PBEsol predicts that rhodium copper germanide (Rh₂CuGe) [Fm3̄m] has a bulk modulus B0 of 228 GPa. r²SCAN predicts that Sr₃In₂Al₂ intermetallic [C2/m] has an Al quadrupolar coupling constant CQ (absolute value) of 6.36 MHz and a highest zero-field quadrupole resonance frequency of the Al nuclei of 1.82 MHz. r²SCAN with HSE06 band edges gives Si on the Al site in indium aluminum phosphide (InAl₂P₃) [Cc] (Wyckoff 4a (0.0, 0.42, 1), at the chemical potential limit that most favors the defect) a defect formation energy E^f for a mid-gap Fermi level of 0.01 eV. r²SCAN+rVV10 predicts that bismuth scandium telluride (BiSc₃Te₂) [Immm] has an electronic density of states N(EF) with SO coupling of 0.62 per eV per atom. r²SCAN+rVV10 predicts that I-4 Ti3Ge(100) on Cmcm InBr(010) has a minimum interfacial distance of 2.51 Å and an interface dipole potential of -0.43 eV. DD-PBE0 predicts that TlTaF6 [R-3] has a theoretical direct band gap of 9.055 eV. rVV10 gives HfSSe [P3m1] (under biaxial strain of -1.6% in the (0001) plane) (remark: without LO-TO splitting) an ω_max(Γ) of 317 cm^-1. r²SCAN predicts that ThTiAsO [P4/nmm] has a D(EF) of 0.19 per eV per atom. r²SCAN with HSE06 band edges predicts that a B-on-Si antisite defect in okayamalite (Ca₂SiB₂O₇) (remark: further charges may be stable) has a zero-phonon transition energy for electron capture by the q = 0 defect of 5.98 eV, a relaxation energy for electron capture in charge state 0 of 1.60 eV, an average phonon energy for electron capture in charge state 0 of 95 meV, a Huang–Rhys factor (lower bound) for electron capture in the 0 charge state of 16.9, a classical NMP barrier (e⁻ capture, initial charge state 0) of 3.01 eV and a photoluminescence peak energy for radiative recombination of a conduction-band electron with the defect in charge state 0 of 4.39 eV. r²SCAN+rVV10 with HSE06 band edges gives monolayer BiBrTe stacked on monolayer antimonene a conduction band discontinuity ΔEc (positive if higher in BiBrTe) of -1.07 eV. r²SCAN+rVV10 shifted to the HSE06 gap gives K₅CoO₂S [P4/mmm] a long-wavelength limit of the optical refractive index n∞ of 1.78, an ion-clamped dielectric constant of 3.16, a n(589 nm) of 1.91, a Δn (long-wavelength limit) of 0.085, a birefringence Δn at 589 nm of 0.212 and a direct optical absorption onset E_onset at 1 μm⁻¹ of 2.36 eV. r²SCAN with spin–orbit coupling predicts that mobile holes (h⁺) in ordered Sn₀.₅Ge₀.₅S [Pmc2₁] (remark: The undoped crystal's own electrons and holes change the coefficient by 10 μV/K or more up to 10¹⁸ per cm³ at 900 K, and the second set's often at heavier doping and lower temperature too. Those values hang on the gap, and on giving electrons and holes the same relaxation time. r2SCAN usually makes a gap too narrow. HSE06 gives these bands a gap of 1.28 eV) has a maximum S²σ/τ at 300 K for abs(S) ≥ 100 μV/K of 5.5 ×10¹⁰ W/(m K² s). r²SCAN+rVV10 gives Ba4BiTe2 [I41/amd] a μ_Ba of 0.05 Bohr magnetons and a μ_Bi of -0.03 Bohr magnetons. HSE06 gives C on the Mg site in magnesium monoxide [Fm3̄m] an ε(+2/+1) − Ev of 3.07 eV, an Ec − ε(+2/+1) of 3.47 eV, an ε(+1/0) − Ev of 4.02 eV, a donor ionization energy (+1/0) of 2.52 eV, an ε(0/−2) − Ev of 4.81 eV and an Ec − ε(0/−2) of 1.73 eV. r²SCAN gives Y₄Fe₃Ga₁₆ intermetallic [P4/mmm] a G of 56.6 GPa, a Young's modulus of elasticity of 139 GPa, a Poisson coefficient of 0.23, a D_calc of 6.73 g/cm3, a bulk modulus of 85.3 GPa and an elastic anisotropy (universal index) of 0.08. r²SCAN predicts that the (101̄) face of copper tin fluoride (CuSnF₆) [P1̄] (top layer half a layer of F, then 2 F, CuSn, 2 F and 2 F) has an energy separation of unfilled surface states below the conduction-band bottom of 0.72 eV and a directionally averaged tensile surface stress of 1.5 N/m. r²SCAN+rVV10 with HSE06 band edges predicts that the rhombohedral MgAl₂Se₄(0001)/trigonal Pd₃P₂S₈(0001) heterojunction has a valence band discontinuity ΔEv (positive if higher in MgAl₂Se₄) of 1.60 eV and a conduction band discontinuity ΔEc (positive if higher in MgAl₂Se₄) of 1.03 eV. r²SCAN+U gives NiRuTeO₆ [P3̄1c] a ρ × λ (worst axis) of 589 ×10⁻¹⁶ Ω m² and a current spin polarization of 100 %. r²SCAN predicts that CePd₆Bi intermetallic [P4/mmm] has a theoretical VBM–CBM gap of 0.00 eV. r²SCAN gives magnesium niobium nitride (MgNb₂N₄) [P3] (remark: the magnetic order is undecided) a magnetic moment of 0.02 μB/atom. r²SCAN with independent particles and HSE06's gap gives rutile GeO2 [P42/mnm] a reciprocal dispersive power of 51.3, a polarization anisotropy of the absorption onset of 0.92 eV, a high-frequency dielectric constant ε∞ in the independent-particle approximation of 3.66, a theoretical maximum solar cell efficiency for a film 500 nm thick of 0.0 % and an absorption coefficient at 589 nm of 0.00 per μm. As measured, it has an electronic permittivity of 4.1 (in the basal plane). r²SCAN predicts that a-Se₀.₅₆Ge₀.₂₄S₀.₂ (remark: a learned potential made the glass) has a static relative permittivity of 7.110. HSE06 predicts that copper magnesium tin sulfide (CuMgSnS₄) [Imma] has a theoretical direct gap Eg^dir of 0.18 eV. HSE06 gives wolframite-type magnesium molybdate (under biaxial strain of -3.6% in the (001) plane) a theoretical VBM–CBM gap of 3.94 eV. When unstrained MgMoO4 (C2/m) is measured, the band gap is 4.97 eV (single crystal, optical absorption edge).